Simulation summary

Crystal & Symmetry & System & measured & Theory & Remark & Result \\
\hline
Sc4NiRh3 & P4/mmm & - & - & DFT-r2SCAN & - & imaginary part of the interband dielectric function at 3 eV 7.6; imaginary part of the interband dielectric function at 5 eV 13 \\
La15Mg4Al & P4/mmm & - & - & DFT-r2SCAN & - & CIELAB lightness L* 88; color coordinate a* -3; b* 2; colour coordinate C* (CIELAB) 3 \\
Li2CN2 & I4/mmm, #139 & - & volume = 11.78 Å³/atom (diffraction) & DFT-HSE06 & - & V/N 11.7 Å³ per atom \\
ZrGeSb & P4/nmm, #129 & (101) surface & - & DFT-r2SCAN & on (101), with the saddle 0.77 eV below the gas & activation barrier Ea for dissociative adsorption of H2O(g) calculated with the r2SCAN functional 0.00 eV \\
Rh2O3(II)-type Ga2O3 & - & missing oxygen atom, 4c position, (x, y, z) = (0, 0.95, 0.25), growth chemical potentials minimizing the defect's E_form & - & r²SCAN with HSE06 band edges & - & formation energy E_f of the defect with charge +2 for a Fermi level at the top of the valence band -5.17 eV \\
LiTlSrF6 & P312, #149 & - & - & r²SCAN shifted to the HSE06 gap & - & no(589 nm) 1.52; RI at 589 nm (along c) 1.50 \\
Fe2As & P4/nmm, #129 & - & Debye temperature = 296 K (polycrystal, calorimetric, low-temperature specific heat) & rev-vdW-DF2 & - & longitudinal velocity of sound 5.01 km/s; vT 2.20 km/s; Debye temp. 314 K \\
Cu2RhSe4 & P2/m, #10 & - & - & DFT-r2SCAN & - & elastic tensor component C44 18.9 GPa; elastic tensor component C55 27.6 GPa; elastic tensor component C66 35.9 GPa; elastic tensor component C15 29.3 GPa; elastic tensor component C25 9.0 GPa; elastic tensor component C35 23.8 GPa \\
a-GeTeSe (atomic ratio Ge:Te:Se = 46:16:38) & - & - & - & r²SCAN with HSE06's shift & a learned potential made the glass & n(1550 nm) 3.887 \\
ScAgGa & P-6m2, #187 & - & - & DFT-r2SCAN & - & modulus of rigidity (G) 49.8 GPa; elastic modulus 127 GPa; Poisson ratio 0.27; ρ_calc 6.71 g/cm^3; incompressibility K 90.0 GPa; universal anisotropy factor AU 0.27 \\
InGa2P3 & I-4m2 & temperature: 300 & - & DFT-HSE06 & - & lattice contribution to the thermal conductivity at 300 K, maximum over all directions (Boltzmann transport, HSE06) 59.40 W/(m·K); average isotopically pure lattice thermal conductivity at 300 K (BTE, HSE06) 54.87 W/(m·K); four-phonon scattering fraction for heat-carrying phonons at 300 K (BTE, HSE06) 19.6 %; phonon mean free path at 50% cumulative lattice thermal conductivity at 300 K (BTE, HSE06) 505.6 nm; lattice thermal conductivity along the a axis at 300 K from the Boltzmann transport equation with HSE06 59.40 W/(m·K); lattice thermal conductivity κb at 300 K from HSE06 BTE calculations 59.40 W/(m·K) \\
RbNiUSe3 & Cmcm, #63 & - & - & r²SCAN+rVV10 & - & unsigned quadrupole coupling constant (QCC) of Ni 22.8 MHz; highest pure quadrupole resonance frequency of nickel 12.3 MHz \\
Mg2Ga2Se4S & P-3m1 & at 300 K & - & r²SCAN+rVV10 & - & median vg (heat carriers, lowest-κ direction) 1.3 km/s; median relaxation time of heat-carrying phonons along the lowest-κ direction 59 ps \\
Sr3ZnNb2O9 & P-3m1, #164 & - & - & DFT-r2SCAN & - & Bader partial charge averaged over Sr sites 1.65 e; Bader partial charge averaged over Zn sites 1.41 e; Bader partial charge averaged over Nb sites 2.83 e; Bader partial charge averaged over O sites -1.34 e \\
Au3Cu5 & Cmmm & -1.2% biaxial strain in the (001) plane & - & DFT-r2SCAN & - & DOS within ~0.2 eV of EF 0.299 states/eV per atom; energy relative to the unstrained structure 1.816 meV per atom; average in-plane normal stress (+ tensile, − compressive) -1.797 GPa \\
Ta2CuAl5 & P4/mmm & - & - & MS1 & - & DOS within ~0.4 eV of EF 0.528 states/eV per atom \\